Calculated properties

| compound | space group | system | theory | remark | result | experimental value |
|---|---|---|---|---|---|---|
| Ag-Au-In-Sn compound Ag7Au2In2Sn | Imm2, no. 44 | - | r²SCAN | - | electrons per atom (filled shells, Ag 4d) 9.8; band centre from the Fermi level (filled shells, Ag 4d) -4.98 eV; electrons per atom (filled shells, Au 5d) 9.7; band centre from the Fermi level (filled shells, Au 5d) -4.63 eV; electrons per atom (filled shells, In 5s) 1.4; band centre from the Fermi level (filled shells, In 5s) -5.84 eV | - |
| Sc3CsO2N2 | P21/m, no. 11 | - | r²SCAN+rVV10 | - | net moment 0.0 μB per atom | - |
| rock-salt SrO | Fm-3m | +1.6% biaxial strain in the (001) plane | r²SCAN+D3(BJ)-ATM | - | volume 17 Å³ per atom | unstrained SrO (Fm-3m): volume 14.99 Å³/atom (diffraction) |
| MoSeCl3 | C2/c | - | r²SCAN+U+rVV10 | - | volume 25 Å³ per atom | volume 24.53 Å³/atom (293 K, diffraction) |
| Ca-La-Sn compound CaLaSn2 | Amm2, no. 38 | - | r²SCAN | - | net moment 0.0 μB per atom | - |
| C16H15NO | P1 | - | r²SCAN+rVV10 | - | energy above hull 152 meV/atom; cohesive energy 5.12 eV/atom; density 1.34 g/cm³ | - |
| Hf-Zr-Mo-Ir compound HfZrMoIr | F-43m, no. 216 | (110) surface, 11.5 Å film | HSEsol+SOC | - | calculated band gap 0.0 eV | - |
| nickel zinc germanide (Ni2Zn3Ge) | Fd-3m, no. 227 | - | r²SCAN | - | mean linear thermal expansion (100 K) 11.2 ppm/K; mean linear thermal expansion (200 K) 15.0 ppm/K; mean linear thermal expansion (300 K) 16.0 ppm/K; mean linear thermal expansion (400 K) 16.4 ppm/K; mean linear thermal expansion (500 K) 16.6 ppm/K; mean linear thermal expansion (700 K) 16.8 ppm/K | - |
| Sr3Ir2As4 | C2/m | - | r²SCAN | - | states at the Fermi level per eV per atom of its element (Sr 4d) 0.20; states at the Fermi level per eV per atom of its element (Ir 5d) 0.55; states at the Fermi level per eV per atom of its element (As 4s) 0.018; states at the Fermi level per eV per atom of its element (As 4p) 0.37 | - |
| scandium indium tin nitride (Sc4InSnN2) | P-6m2, no. 187 | - | r²SCAN | - | field gradient Vzz (In) -28.9 ×10²¹ V/m²; field gradient's asymmetry (In) 0.00; quadrupole coupling size (In) 539 MHz; highest NQR line (In) 89.8 MHz; field gradient Vzz (Sn) -33.2 ×10²¹ V/m²; field gradient's asymmetry (Sn) 0.00 | - |
| Ta6AlSn | Pm-3 | - | MACE-MPA-0 (machine-learned potential) | - | shear modulus (Hill average) 70.83 GPa; Young's modulus (Hill average) 188.0 GPa; elastic constant C11 306.4 GPa; elastic constant C12 118.4 GPa; elastic constant C44 58.55 GPa; Poisson's ratio (Hill average) 0.327 | - |
| hafnium zirconium oxide (HfZrO4) | Pc, no. 7 | nearest-neighbor V_Hf–V_O pair, an ordered alloy | HSE | the host may rearrange around v_Hf–v_O(0) | metastable transition level above valence band (0/-1) 1.67 eV; metastable transition level below conduction band (0/-1) 3.91 eV | - |
| CdSb2F12 | P-1, no. 2 | - | r²SCAN+rVV10 | - | hole density of states mass 26 m_e; effective density of valence states at 300 K 3.2e+21 per cm³; distance to the next valence band 0.00 eV | - |
| Mn-Au compound MnAu6 | P4/mmm, no. 123 | - | r²SCAN | - | states at the Fermi level per eV per atom of its element (Mn 3d) 0.28; states at the Fermi level per eV per atom of its element (Au 5d) 0.077 | - |
| lanthanum yttrium oxide (LaY15O24) | C2, no. 5 | holes | HSE06 with spin–orbit coupling | The holes are so heavy that they may hop rather than move in bands, which the calculation assumes | Seebeck coefficient at 900 K (doping 1e+18 per cm³) 832 μV/K; Seebeck coefficient at 900 K (doping 1e+19 per cm³) 633 μV/K; Seebeck coefficient at 900 K (doping 1e+20 per cm³) 435 μV/K; Seebeck coefficient at 900 K (doping 1e+21 per cm³) 239 μV/K | - |
| Fe3NbV2P6O24 | R3, no. 146 | - | r²SCAN+U | - | mean electron mass 9.20 electron masses | - |
| Fe-Pd-Pt-Au compound FePdPtAu | P4mm, no. 99 | - | r²SCAN | - | elastic constant (C11) 239 GPa; elastic constant (C12) 140 GPa; elastic constant (C13) 170 GPa; elastic constant (C33) 218 GPa; elastic constant (C44) 69.4 GPa; elastic constant (C66) 49.4 GPa | - |
| Rh (111) bonded to ScPO4 (100) (zircon structure) | - | - | r²SCAN+rVV10 | this method failed a lab check: a work of adhesion's change between two substrates | work of separation 0.83 J/m²; work of adhesion (at most twice the metal's surface energy) 0.83 J/m²; contact angle 134 degrees | - |
| lonsdaleite-type Sn | - | -1% biaxial strain in the (0001) plane | vdW-DF2 | - | density of states within about 0.2 eV of the Fermi level 0.116 states/eV per atom; energy relative to the unstrained cell 1.806 meV/atom; mean in-plane stress, positive in tension -0.705 GPa | - |
| tin telluride (SnTe) | Pnma, no. 62 | Sb_Sn center, in the growth that favours it most | r²SCAN+rVV10 with HSE06 band edges | - | formation energy with Fermi level at valence band top (charge +1) 0.11 eV; formation energy with Fermi level at valence band top (charge 0) 0.58 eV; formation energy with Fermi level at valence band top (charge -1) 1.76 eV | - |
| palladium silicide (PdSi2) | Cmce, no. 64 | - | r²SCAN | - | field gradient Vzz (Pd) -1.40 ×10²¹ V/m²; field gradient's asymmetry (Pd) 0.54; quadrupole coupling size (Pd) 22.4 MHz; highest NQR line (Pd) 6.39 MHz | - |
| Zr-Al compound Zr5Al | Cmmm, no. 65 | - | r²SCAN+rVV10 | - | volume 22 Å³ per atom | - |
| beta-PbTeO3 | - | V_Te center | HSE | further charges may be stable | transition level above valence band (+1/0) 1.66 eV; transition level below conduction band (+1/0) 2.16 eV; transition level above valence band (0/-2) 1.76 eV; transition level below conduction band (0/-2) 2.06 eV; transition level above valence band (-2/-4) 2.13 eV; transition level below conduction band (-2/-4) 1.69 eV | - |
| yttrium manganese antimonide (Y6MnSb2) | P-62m, no. 189 | - | r²SCAN+rVV10 | - | shear modulus 38.6 GPa; Young's modulus 95.4 GPa; Poisson ratio 0.24; density 5.50 g/cm³; hydrostatic bulk modulus 59.4 GPa; universal anisotropy index 0.25 | - |